compound & space group & functional & result & measured \\
\hline
orthorhombic lithium metatitanate (Li2TiO3) & Cmc21 & HSE & calculated direct band gap 6.02 eV; crystallographic density D_x 2.74 g/cm3 & Li2TiO3 (C2/c): density = 3.46 g/cm³ \\
NiO2 & P63mc & HSE & calculated direct band gap 2.77 eV & - \\
monoclinic lithium boron nitride (Li3BN2) & C2/m & LDA & calculated direct band gap 3.89 eV & - \\
tetragonal Li8N2Te & I41md & HSE & calculated direct band gap 3.57 eV; crystallographic density D_x 2.72 g/cm3; formation energy with respect to competing phases -31 meV/atom & - \\
chalcopyrite AgGaS2 & I-42d & HSE & calculated direct band gap 2.23 eV; crystallographic density D_x 4.61 g/cm3; formation energy with respect to competing phases -90 meV/atom & band gap = 2.56 eV, density = 4.72 g/cm³ (chalcopyrite, X-ray) \\
3C-aluminum nitride & - & HSE & calculated direct band gap 5.59 eV & AlN (F-43m): smallest direct gap = 5.93 eV (film, spectroscopic ellipsometry) \\
tetragonal Ca2ZnN2 & I4/mmm & r²SCAN & calculated direct band gap 1.37 eV & smallest direct gap = 1.9 eV (crystalline Ca2ZnN2, powder) \\
LuNbO4 & Cmm2 & HSE & calculated direct band gap 4.76 eV & - \\